formula & space group & case & method & result & experiment \\
\hline
trigonal BGaNP & P3m1, No. 156 & +1.2% (0001) biaxial strain & AM05 & directionally averaged hole effective mass (harmonic mean) 0.392 m_0; strain-induced change in total energy 4.149 meV per atom; average in-plane stress (tensile positive) 4.764 GPa & - \\
TiRhCoAl & P4mm & - & DFT-PBE & mean atomic volume 13.4 A^3/atom & - \\
orthorhombic selenium dioxide & Ibam, No. 72 & - & r²SCAN+rVV10 & B$_{0}$ 26 GPa & - \\
orthorhombic CaCdNa$_{2}$Sb$_{2}$ & Pmc2$_{1}$, No. 26 & - & r²SCAN+rVV10 & calculated band gap 0.82 eV & - \\
tetragonal B$_{2}$Se$_{4}$Zn & I$\bar{4}$, No. 82 & - & r²SCAN+rVV10 & electron effective mass m* 0.30 m_0 & - \\
Pr3Mg2Au3Pb & Amm2 & - & DFT-PBEsol & PBEsol orientation-averaged coefficient of linear thermal expansion α at 300 K in the full quasiharmonic approximation 15.8 ×10⁻⁶ K⁻¹; fraction of the positive thermal expansion canceled by negative-Grüneisen modes at 300 K (PBEsol) 0.0 %; PBEsol-calculated average linear TEC mismatch with a 21 × 10⁻⁶ K⁻¹ target at T = 300 K 6.5 ×10⁻⁶ K⁻¹ & - \\
orthorhombic tin monosulfide & Cmmm, No. 65 & - & DFT-PBE & mean atomic volume 23.0 A^3/atom & SnS (Pnma): volume = 24.31 Å³/atom (diffraction) \\
tetragonal Si$_{3}$Sn & P$\bar{4}$m2, No. 115 & -2.4% [100] uniaxial strain & DFT-PBEsol & mean atomic volume 22.9 A^3/atom & - \\
tetragonal FeH$_{2}$Pd & P$\bar{4}$m2, No. 115 & - & DFT-r2SCAN & transport spin polarization 0.0 %; smallest principal plasma frequency 2.31 eV; maximum directional plasma frequency ω$_{p}$,max 3.05 eV; resistivity–mean free path product 23.5 10⁻¹⁶ Ω m²; minimum ρλ over the transport axes 21.2 10⁻¹⁶ Ω m²; ρλ figure of merit along the least favorable axis 30.0 10⁻¹⁶ Ω m² & - \\
rhombohedral AgHg$_{3}$O$_{6}$Sb & R$\bar{3}$c, No. 167 & - & r²SCAN, harmonic & band-edge frequency ratio f$_{upper}$/f$_{lower}$ of the first phononic bandgap calculated with r2SCAN (1 if no gap exists) 1.2; highest lattice vibrational frequency from the r2SCAN meta-GGA 677 cm-1; softest optical mode frequency at the Γ point (r2SCAN, negative for an unstable mode) 27 cm-1; average vibrational frequency of Sb (r2SCAN) 227 cm-1; single-axis r.m.s. atomic displacement √⟨u²⟩ of Sb at T = 298 K (r2SCAN meta-GGA) 0.083 angstrom; single-axis r.m.s. atomic displacement √⟨u²⟩ of Sb at T = 0 K (r2SCAN meta-GGA) 0.032 angstrom & - \\
B2 CdSc & Pm$\bar{3}$m, No. 221 & - & DFT-PBEsol & B$_{0}$ 76 GPa & - \\
NiPt2Zn & I4/mmm & - & DFT-PBE & largest atomic magnetic moment 0.78 μB; spontaneous magnetization 0.23 T; absolute value of the spin polarization at E$_{F}$ 70 %; energy of the lowest non-ferromagnetic order relative to the ferromagnetic state 2 meV per magnetic atom & - \\
Mg2P2Se6 & R-3 & - & r²SCAN+rVV10, averaged at 300 K & avg. m$_{h}$* 0.97 m_0 & - \\
monoclinic Ag$_{5}$Cl$_{9}$Hg$_{2}$ & C2/m, No. 12 & - & DFT-r2SCAN & density ρ 5.42 g/cm³; energy relative to the most stable decomposition products 18 meV per atom; E$_{coh}$ per atom 2.35 eV per atom & - \\
L21 Au$_{2}$InLu & - & Al$_{\mathrm{In}}$, substitution level 1/8 & DFT-r2SCAN & a 6.849 angstrom; mean dopant-site bond length (CN = 8) 2.792 angstrom; volume change per atom -0.895 % & - \\
rock-salt tantalum carbide & - & - & DFT-r2SCAN & room-temperature resistivity 20.3 μΩ-cm & resistivity = 30 μΩ cm (NaCl type) \\